Computed values

Formula & Space group & System & Theory & Remark & Result & expt. \\
\hline
beta-BeO & - & substitutional copper on the beryllium site (Cu$_\text{Be}$) & r2SCAN with HSE06 band edges & further charges may be stable & full width at half maximum of the emission band at room temperature for electron capture at charge 0 0.85 eV & - \\
Rb$_{2}$RuClBr$_{5}$ & I4mm, #107 & - & PET-OMat-S (machine-learned potential) & - & formation enthalpy -1.16 eV/atom & - \\
orthorhombic SiS$_{2}$ & Ibam, #72 & 300 K & r2SCAN+rVV10 & - & median velocity of phonons carrying heat along the worst-conducting direction 1.4 km/s; median τ of heat-carrying phonons along the direction of lowest κ 5.3 ps & - \\
CaCrO4 & I41/a & at 300 K & DFT-r2SCAN & - & frequency at 50% cumulative lattice thermal conductivity for 100 nm grains 100 cm^-1; frequency at 90% cumulative lattice thermal conductivity for 100 nm grains 254 cm^-1 & - \\
V$_{12}$Al$_{3}$Sb (vanadium aluminum antimonide) & Pmmm, #47 & - & DFT-r2SCAN & - & EFG V$_{zz}$ (Sb) 2.05 ×10²¹ V/m²; asymmetry parameter η of the Sb EFG tensor 0.71; Sb quadrupolar coupling constant C$_{Q}$ (absolute value) 27.0 MHz; maximum antimony nuclear quadrupole resonance (NQR) frequency 7.49 MHz & - \\
C36H30Br2MnO2P2 & P1 & - & DFT-HSE06 & - & calculated direct band gap 4.21 eV & - \\
intermetallic CaMg$_{4}$Au$_{5}$ & P4/mmm, #123 & - & DFT-r2SCAN & - & elastic tensor component C$_{11}$ 97.9 GPa; elastic tensor component C$_{12}$ 72.4 GPa; elastic tensor component C$_{13}$ 73.5 GPa; elastic tensor component C$_{33}$ 117 GPa; elastic tensor component C$_{44}$ 44.5 GPa; elastic tensor component C$_{66}$ 50.5 GPa & - \\
Y3Bi2Te & P-3m1 & - & r2SCAN+rVV10 & - & ⟨q$_{Bader}$⟩(Y) 1.69 e; ⟨q$_{Bader}$⟩(Bi) -1.76 e; ⟨q$_{Bader}$⟩(Te) -1.54 e & - \\
Ba$_{4}$Hf$_{3}$PbO$_{12}$ (barium hafnium lead oxide) & P4/mmm, #123 & - & DFT (LDA) & - & volume 14.3 Å³/atom & - \\
V$_{2}$WSi$_{6}$ (vanadium tungsten silicide) & C222, #21 & - & DFT-PBEsol & - & wavenumber of the lowest-lying optical phonon at the Brillouin zone centre (negative if imaginary) 157.0 cm^-1 & - \\
ScHf4N4 & I4/m & - & DFT-r2SCAN & - & G 139 GPa; elastic modulus (E) 346 GPa & - \\
intermetallic La$_{2}$PdAu$_{3}$Sn$_{2}$ & P3m1, #156 & - & DFT-r2SCAN & - & real part of the dielectric function at 633 nm 0.54; imaginary permittivity ε″ at 633 nm 13 & - \\
intermetallic Ba$_{2}$Pd$_{4}$In$_{3}$Bi & P$\bar{4}$m2, #115 & - & DFT-r2SCAN & - & hyperbolic bandwidth 0.00 eV; average interband ε₂ between 800 and 2500 nm 40 & - \\
Rb$_{3}$Pu$_{2}$TiSe$_{6}$ (rubidium plutonium titanium selenide) & C2/m, #12 & - & r2SCAN+rVV10 & - & ⟨q$_{Bader}$⟩(Rb) 0.78 e; ⟨q$_{Bader}$⟩(Pu) 1.72 e; ⟨q$_{Bader}$⟩(Ti) 1.64 e; ⟨q$_{Bader}$⟩(Se) -1.24 e & - \\
ordered Ga$_{0.5}$Al$_{0.5}$N & Cm, #8 & - & DFT-PBEsol & - & wavenumber of the lowest-lying optical phonon at the Brillouin zone centre (negative if imaginary) 152.0 cm^-1; mean electronic dielectric constant ε$_{∞}$ 5.170; static refractive index n(0) averaged over directions 2.274 & Ga0.5Al0.5N (alloy, P63mc): electronic permittivity = 4.4 (film, in the basal plane, infrared ellipsometry) \\
C$_{18}$H$_{18}$ClN$_{3}$O$_{4}$ & P1, #1 & - & r2SCAN+rVV10 & - & hole mass 2° off the a-axis 6.3 m_e & - \\
triclinic Ca$_{5}$(AsO$_{4}$)$_{3}$F apatite & - & - & DFT-r2SCAN & - & Frohlich constant for electrons 2.89; polaronic binding energy of a conduction electron 156 meV; electron polaron mass 0.91 m_e; average LO phonon energy 52 meV & - \\
intermetallic Cu$_{3}$Sn & P6$_{3}$/mmc, #194 & Cu 2p core level, reference: copper, in space group 225 & DFT-r2SCAN & - & electron binding energy with the Fermi level taken as zero 933.18 eV; XPS binding energy shift 0.48 eV; core-level binding energy shift due to initial-state effects 0.31 eV; BE shift due to core-hole screening 0.18 eV & - \\
La$_{7}$RuBr$_{12}$ (lanthanum ruthenium bromide) & R$\bar{3}$, #148 & - & DFT-HSE06 & - & calculated direct band gap 0.46 eV & - \\
film of tetragonal molybdenum dioxide (101) on BaAgSb(0001) & - & - & r2SCAN+rVV10 & this method failed a lab check: work of separation & ideal work of separation (W$_{sep}$) 1.03 J/m2 & - \\
B1 ZrN & - & - & DFT-r2SCAN & - & stiffness matrix element C44 128.0 GPa; Poisson's ratio from the Hill-averaged bulk and shear moduli 0.249; longitudinal acoustic velocity (polycrystalline average) 8.108 km/s; aggregate shear-wave velocity V$_{S}$ 4.690 km/s; Debye temperature Θ$_{D}$ from the average sound velocity 675.9 K & C44 = 138 GPa (295 K, neutron scattering), Poisson's ratio = 0.26, Debye temperature = 515 K (B1, calorimetric, computed per mole of metal atoms, not per mole of all atoms, low-temperature specific heat) \\
BaAu$_{6}$Si$_{2}$ (barium gold silicide) & P4/mmm, #123 & - & DFT-r2SCAN & - & imaginary part of the dielectric constant due to interband transitions at 0.5 eV 35; imaginary part of the dielectric constant due to interband transitions at 0.75 eV 27; imaginary part of the dielectric constant due to interband transitions at 1 eV 41; imaginary part of the dielectric constant due to interband transitions at 1.25 eV 36; imaginary part of the dielectric constant due to interband transitions at 1.5 eV 26; imaginary part of the dielectric constant due to interband transitions at 2 eV 19 & - \\
Ba$_{2}$BiAt & R$\bar{3}$m, #166 & - & r2SCAN + spin-orbit coupling & - & VB spin splitting 0.00 meV; VB spin-splitting coefficient α 0.00 eV Å; conduction-band spin splitting 0.00 meV; coefficient α of the linear-in-k spin splitting in the conduction band 0.00 eV Å & - \\
In$_{2}$CrWO$_{8}$ (indium chromium tungsten oxide) & Cmmm, #65 & - & r2SCAN + spin-orbit coupling & - & m$_{orb}$(Cr) for M ∥ [1 0.01 0] -0.052 μB; μ$_{orb}$ of Cr (spins ∥ c) -0.024 μB & - \\
Ho$_{2}$ScIn$_{3}$Te$_{6}$ (holmium scandium indium telluride) & C2/m, #12 & - & r2SCAN+rVV10 & - & volume 31.9 Å³/atom & - \\
TiMo$_{2}$TaSe$_{8}$ (titanium molybdenum tantalum selenide) & Pmm2, #25 & substitutional bismuth on the molybdenum site (Bi$_\text{Mo}$) (site 2 of 2), 1 out of 8 & DFT (LDA) & doubtful: it includes the strain energy of another functional's geometry & substitution energy E$_{sub}$ 3.18 eV & - \\
Y$_{3}$CSb & Cmcm, #63 & - & DFT-r2SCAN & - & K$_{0}$ 80 GPa & - \\
SnReF$_{6}$ (tin rhenium fluoride) & Fm$\bar{3}$m, #225 & - & DFT-r2SCAN & - & AFM–PM transition temperature T$_{N}$ 2.0 K; mean-field critical temperature 2.9 K; asymptotic Curie temperature -5.7 K; magnon bandwidth 0.74 meV & - \\
Mg2ZnN2 & I4/mmm & - & r2SCAN shifted to the HSE06 gap & - & calculated energy difference ΔE (absorption onset minus band gap) 0.47 eV; E$_{onset}$ (direct absorption, α = 10/μm) 3.00 eV; α$_{dir}$(589 nm) 2.1 per μm; η$_{max}$ of an ideal 0.5 μm thick solar cell (direct transitions only) 18.9 % & - \\
Rb$_{2}$CuAuO$_{4}$ (rubidium copper gold oxide) & Amm2, #38 & - & r2SCAN shifted to the HSE06 gap & - & refractive index in the long-wavelength limit 1.86; electronic dielectric constant 3.45; n at 589 nm 1.93; double refraction at long wavelengths 0.505; Δn at 589 nm 0.593; E$_{onset}$ (direct absorption, α = 1/μm) 3.08 eV & - \\
AlB2-type ZrB$_{2}$ & - & - & DFT-r2SCAN & - & rms vibrational amplitude of zirconium along a single axis at T = 298 K 0.044 Å; rms vibrational amplitude of boron along a single axis at T = 298 K 0.058 Å & - \\
intermetallic SrPdIn$_{4}$ & Cmcm, #63 & - & DFT-r2SCAN & - & average formation energy E$_{f}$ for a vacancy set 0.89 eV & - \\